Calculated properties

r2SCAN meta-GGA run on URe2 in Cmcm finished: V/N = 18.2 Å3/atom; vs measured: volume 18.12 Å³/atom (diffraction)
r2SCAN+rVV10 shifted to the HSE06 gap run on Cs2Sc2PaSe6 in C2/m finished: computed optical absorption onset relative to E_g = 0.03 eV, optical absorption edge at 10 μm⁻¹ (direct transitions only) = 4.07 eV, direct absorption coefficient at 589 nm = 5.2 per μm, ideal PCE at 0.5 μm absorber thickness (direct transitions only) = 20.3 %
HSE06 with spin–orbit coupling run on lithium triniobate in C2/c, electrons finished: S (600 K, doping 1e+18 cm⁻³) = -693 μV K⁻¹, S (600 K, doping 1e+19 cm⁻³) = -495 μV K⁻¹, S (600 K, doping 1e+20 cm⁻³) = -298 μV K⁻¹, S (600 K, doping 1e+21 cm⁻³) = -114 μV K⁻¹
r2SCAN meta-GGA run on Ag2Ga3Al6 in R-3m finished: volume-normalised absorption cross-section of a small spherical particle in water over 400–700 nm = 3.7 μm²/μm³, volume-normalised absorption cross-section of a small spherical particle in water over 700–1350 nm = 0.95 μm²/μm³
DFT (PBEsol) run on AcFeO6Br in P312, on the lattice of AcFeO6I (remark: doubtful) finished: density of electronic states g(E) within roughly 0.2 eV on either side of the Fermi level = 0.477 states/eV per atom, spin polarization near the Fermi level = -99.86 %, maximum local spin moment = 1.625 Bohr magnetons
r2SCAN meta-GGA run on La2NiPtP2 in P-6m2 finished: T_c assuming an effective Coulomb repulsion μ* of 0.10 = 0.00 K, T_c assuming an effective Coulomb repulsion μ* of 0.16 = 0.00 K
r2SCAN meta-GGA run on CaCo3B2 in P6/mmm finished: interband part of Im ε(ω) at a photon energy of 3 eV = 11, interband part of Im ε(ω) at a photon energy of 5 eV = 6.9
r2SCAN+U run on BaCu(SeO3)2 in P21/c finished: average net Bader charge per Ba atom = 1.70 e, average net Bader charge per Cu atom = 1.25 e, average net Bader charge per Se atom = 2.01 e, average net Bader charge per O atom = -1.16 e
HSE06 hybrid DFT run on Mg4NiO5 in C2/m, (1 0 0) surface plane, 17.1 Å film finished: computed band gap = 0.47 eV
r2SCAN+rVV10 with HSE06 band edges run on Si3Ge(110) [diamond structure (100)]/BiOF(001) finished: valence band discontinuity ΔE_v (positive if higher in Si3Ge) = 2.61 eV
r2SCAN meta-GGA run on Ti3Ta2Nb2 in C2/m finished: electric field gradient V_zz at Ta = 5.47 ×10²¹ V/m², EFG asymmetry parameter η at the Ta site = 0.27, modulus of the tantalum nuclear quadrupole coupling e²Qq/h = 419 MHz, position of the highest-frequency peak in the tantalum NQR spectrum = 89.1 MHz, electric field gradient V_zz at Nb = 3.12 ×10²¹ V/m², EFG asymmetry parameter η at the Nb site = 0.50
r2SCAN+rVV10 run on C16H20Br6N6O2Re in P-1 finished: valence-band hole effective mass at an angle of 16° to a = 28 mₑ, hole effective mass at 22° from the normal to the ac plane = 36 mₑ
HSE06 hybrid DFT run on Be3HgZn2Te6 in P3m1, V_Te^{0} (next to 3 Be and 1 Zn), 36-atom cell, from the pure elements (remark: doubtful: it includes the strain energy of another functional's geometry) finished: defect formation enthalpy ΔH_f = 3.97 eV
r2SCAN meta-GGA run on Zr2NbAg in P4/mmm finished: G = 32.4 GPa, Young's modulus = 88.6 GPa, ν = 0.37, calculated density = 7.85 g/cm³, bulk modulus (K) = 111 GPa, A_U = 2.0
r2SCAN+U and HSE06 run on Mg2MoO4 in P4122 finished: k²_max (thickness-shear mode) = 0.0 %, thin-film piezo coefficient e31f (max.) = 0.04 C m⁻², maximum thin-film energy harvesting figure of merit = 0 GPa
HSE06 hybrid DFT run on PdCuZn2 in Fm-3m, on the lattice of PdCuAl2 finished: density of electronic states g(E) within roughly 0.2 eV on either side of the Fermi level = 0.258 states/eV per atom, mean Fermi speed = 13.46 10⁵ m/s
r2SCAN meta-GGA run on Zr3NbFe4 in P4/mmm finished: K_0 = 144 GPa
r2SCAN meta-GGA run on V6Ga2N in I4/mmm finished: K_0 = 176 GPa
DFT (PBEsol) run on BaLaNi2As2 in P-3m1, (11-20) surface plane, 8.2 Å film finished: computed band gap = 0.00 eV
r2SCAN meta-GGA run on NiSiGe (Ge fraction 0.75) in Pnma, random alloy finished: formation energy = -0.31 eV/atom
r2SCAN meta-GGA run on Sr3Ge4Si2 in C2/m finished: V/N = 25.1 Å3/atom
r2SCAN meta-GGA run on Ru2GeSb in Pmc21 finished: real permittivity ε′ at 633 nm = 16, ε″(633 nm) = 18
r2SCAN meta-GGA run on RbYSiO4 in P21/m finished: V/N = 16.1 Å3/atom
r2SCAN meta-GGA run on SrMgPt2Si2 in P-3m1 finished: K_0 = 100 GPa